The first ionization energy of gadolinium (Gd) is 6.15 eV. Tables give the first ionization energy of thallium (Tl) as 6.11 eV.